Calculated properties

Th2N2Te in I4/mmm, absolute temperature 300 K / r2SCAN / lattice thermal conductivity κ_L: 11 W m-1 K-1 / κ_L (isotopically pure): 11 W m-1 K-1 / κ_lat (grain size 100 nm): 7.8 W m-1 K-1 / lattice thermal diffusivity α_L: 6.6 mm²/s / volumetric heat capacity at constant volume: 1.59 MJ/(m³ K) / heat-capacity-weighted mean anharmonic linewidth relative to frequency (%): 0.94
La2ScRhO6 in P21/c, absolute temperature 600 K / r2SCAN / lattice thermal conductivity κ_L: 2.6 W m-1 K-1 / κ_L (isotopically pure): 2.6 W m-1 K-1 / κ_lat (grain size 100 nm): 2.0 W m-1 K-1 / lattice thermal diffusivity α_L: 0.85 mm²/s / volumetric heat capacity at constant volume: 3.04 MJ/(m³ K) / heat-capacity-weighted mean anharmonic linewidth relative to frequency (%): 4.9
CaTaWO6 in P42nm, absolute temperature 600 K / r2SCAN+U / lattice thermal conductivity κ_L: 3.4 W m-1 K-1 / κ_L (isotopically pure): 3.4 W m-1 K-1 / κ_lat (grain size 100 nm): 2.8 W m-1 K-1 / lattice thermal diffusivity α_L: 1.1 mm²/s / volumetric heat capacity at constant volume: 3.07 MJ/(m³ K) / heat-capacity-weighted mean anharmonic linewidth relative to frequency (%): 5.8
YAg2InO4 in P-3m1, at 300 K / r2SCAN / lattice contribution to the thermal conductivity parallel to a: 11 W m-1 K-1 / κ_lat (b axis): 11 W m-1 K-1 / phonon thermal conductivity parallel to c: 17 W m-1 K-1
K2CaThSe4 in P2/m, absolute temperature 300 K / r2SCAN+rVV10 / lattice thermal conductivity κ_L: 2.7 W m-1 K-1 / κ_L (isotopically pure): 2.7 W m-1 K-1 / κ_lat (grain size 100 nm): 2.0 W m-1 K-1 / lattice thermal diffusivity α_L: 2.0 mm²/s / volumetric heat capacity at constant volume: 1.32 MJ/(m³ K) / heat-capacity-weighted mean anharmonic linewidth relative to frequency (%): 1.4
V2AlC MAX phase, absolute temperature 600 K / r2SCAN (remark: metallic, and in good metals electrons carry most of the heat; by r2SCAN, their part is 40 W/(m K) at 300 K; the lattice part leaves out scattering by electrons, so may be too high) / lattice thermal conductivity κ_L: 33 W m-1 K-1 / κ_L (isotopically pure): 33 W m-1 K-1 / κ_lat (grain size 100 nm): 24 W m-1 K-1 / lattice thermal diffusivity α_L: 10 mm²/s / volumetric heat capacity at constant volume: 3.23 MJ/(m³ K) / heat-capacity-weighted mean anharmonic linewidth relative to frequency (%): 0.66
Na2PtO2 in Immm, absolute temperature 600 K / r2SCAN / lattice thermal conductivity κ_L: 9.0 W m-1 K-1 / κ_L (isotopically pure): 9.1 W m-1 K-1 / κ_lat (grain size 100 nm): 7.2 W m-1 K-1 / lattice thermal diffusivity α_L: 3.1 mm²/s / volumetric heat capacity at constant volume: 2.91 MJ/(m³ K) / heat-capacity-weighted mean anharmonic linewidth relative to frequency (%): 3.7
D022 VAl3 in I4/mmm, absolute temperature 600 K / r2SCAN (remark: metallic, and in good metals electrons carry most of the heat; the lattice part leaves out scattering by electrons, so may be too high) / lattice contribution to the thermal conductivity parallel to a: 22 W m-1 K-1 / κ_lat (b axis): 22 W m-1 K-1 / phonon thermal conductivity parallel to c: 12 W m-1 K-1
SrBiO(AsO4) in P-1, absolute temperature 300 K / r2SCAN / lattice contribution to the thermal conductivity parallel to a: 3.0 W m-1 K-1 / κ_lat (b axis): 2.6 W m-1 K-1 / phonon thermal conductivity parallel to c: 3.2 W m-1 K-1
distorted inverse spinel LiCuVO4, absolute temperature 300 K / r2SCAN / lattice thermal conductivity κ_L: 4.5 W m-1 K-1 / κ_L (isotopically pure): 4.5 W m-1 K-1 / κ_lat (grain size 100 nm): 3.6 W m-1 K-1 / lattice thermal diffusivity α_L: 1.5 mm²/s / volumetric heat capacity at constant volume: 3.07 MJ/(m³ K)
LiFeSi2O6 clinopyroxene in P21/c, absolute temperature 300 K / r2SCAN+U / lattice thermal conductivity κ_L: 4.7 W m-1 K-1 / κ_L (isotopically pure): 4.7 W m-1 K-1 / κ_lat (grain size 100 nm): 3.8 W m-1 K-1 / lattice thermal diffusivity α_L: 1.8 mm²/s / volumetric heat capacity at constant volume: 2.63 MJ/(m³ K) / heat-capacity-weighted mean anharmonic linewidth relative to frequency (%): 2.3
La4N2S3 in Pnnm, absolute temperature 300 K / r2SCAN / lattice contribution to the thermal conductivity parallel to a: 2.1 W m-1 K-1 / κ_lat (b axis): 2.3 W m-1 K-1 / phonon thermal conductivity parallel to c: 6.1 W m-1 K-1
CaMgGeO4 in Pnma, absolute temperature 300 K / r2SCAN / lattice thermal conductivity κ_L: 6.8 W m-1 K-1 / κ_L (isotopically pure): 6.9 W m-1 K-1 / κ_lat (grain size 100 nm): 4.4 W m-1 K-1 / lattice thermal diffusivity α_L: 2.8 mm²/s / volumetric heat capacity at constant volume: 2.43 MJ/(m³ K) / heat-capacity-weighted mean anharmonic linewidth relative to frequency (%): 1.6
KBaFeO3 in Cmce, absolute temperature 300 K / r2SCAN+U / lattice contribution to the thermal conductivity parallel to a: 1.4 W m-1 K-1 / κ_lat (b axis): 1.0 W m-1 K-1 / phonon thermal conductivity parallel to c: 0.98 W m-1 K-1
CsTmSiS4 in P212121, absolute temperature 600 K / r2SCAN+rVV10 / lattice contribution to the thermal conductivity parallel to a: 0.60 W m-1 K-1 / κ_lat (b axis): 0.80 W m-1 K-1 / phonon thermal conductivity parallel to c: 0.31 W m-1 K-1
LiBaSb in P63/mmc, absolute temperature 300 K / r2SCAN+rVV10 / lattice thermal conductivity κ_L: 3.7 W m-1 K-1 / κ_L (isotopically pure): 3.9 W m-1 K-1 / κ_lat (grain size 100 nm): 2.8 W m-1 K-1 / lattice thermal diffusivity α_L: 3.0 mm²/s / volumetric heat capacity at constant volume: 1.23 MJ/(m³ K) / heat-capacity-weighted mean anharmonic linewidth relative to frequency (%): 0.77
BaZn2Si2O7 in Cmcm, absolute temperature 600 K / r2SCAN / lattice thermal conductivity κ_L: 1.6 W m-1 K-1 / κ_L (isotopically pure): 1.6 W m-1 K-1 / κ_lat (grain size 100 nm): 1.4 W m-1 K-1 / lattice thermal diffusivity α_L: 0.60 mm²/s / volumetric heat capacity at constant volume: 2.63 MJ/(m³ K) / heat-capacity-weighted mean anharmonic linewidth relative to frequency (%): 5.2
tetragonal BiOBr, absolute temperature 300 K / r2SCAN+rVV10 / lattice thermal conductivity κ_L: 3.6 W m-1 K-1 / κ_L (isotopically pure): 3.6 W m-1 K-1 / κ_lat (grain size 100 nm): 2.8 W m-1 K-1 / lattice thermal diffusivity α_L: 2.0 mm²/s / volumetric heat capacity at constant volume: 1.80 MJ/(m³ K) / heat-capacity-weighted mean anharmonic linewidth relative to frequency (%): 3.2
xenotime YPO4 in I41/amd, at 300 K / r2SCAN / lattice thermal conductivity κ_L: 17 W m-1 K-1 / κ_L (isotopically pure): 17 W m-1 K-1 / κ_lat (grain size 100 nm): 11 W m-1 K-1 / lattice thermal diffusivity α_L: 7.6 mm²/s / volumetric heat capacity at constant volume: 2.29 MJ/(m³ K) / heat-capacity-weighted mean anharmonic linewidth relative to frequency (%): 0.93; vs lab value: thermal conductivity = 12.02 W/(m K) (polycrystal, 98% dense, 293 K, from thermal diffusivity and specific heat)
Nd2O2S in P-3m1, absolute temperature 300 K / r2SCAN / lattice contribution to the thermal conductivity parallel to a: 16 W m-1 K-1 / κ_lat (b axis): 16 W m-1 K-1 / phonon thermal conductivity parallel to c: 11 W m-1 K-1
HfP2S6 in P42/m, absolute temperature 300 K / r2SCAN / lattice contribution to the thermal conductivity parallel to a: 1.5 W m-1 K-1 / κ_lat (b axis): 1.5 W m-1 K-1 / phonon thermal conductivity parallel to c: 1.2 W m-1 K-1
BaP2 in P21/c, at 300 K / r2SCAN+rVV10 / lattice contribution to the thermal conductivity parallel to a: 0.83 W m-1 K-1 / κ_lat (b axis): 0.78 W m-1 K-1 / phonon thermal conductivity parallel to c: 0.80 W m-1 K-1
ordered Mg0.2Hg0.4Cd0.4Te in I-4m2, absolute temperature 300 K / r2SCAN+rVV10 / lattice contribution to the thermal conductivity parallel to a: 0.76 W m-1 K-1 / κ_lat (b axis): 0.76 W m-1 K-1 / phonon thermal conductivity parallel to c: 0.53 W m-1 K-1
Gd2GeB2O8 in Pbcn, at 600 K / r2SCAN / lattice thermal conductivity κ_L: 3.2 W m-1 K-1 / κ_L (isotopically pure): 3.3 W m-1 K-1 / κ_lat (grain size 100 nm): 2.6 W m-1 K-1 / lattice thermal diffusivity α_L: 0.97 mm²/s / volumetric heat capacity at constant volume: 3.35 MJ/(m³ K) / heat-capacity-weighted mean anharmonic linewidth relative to frequency (%): 2.4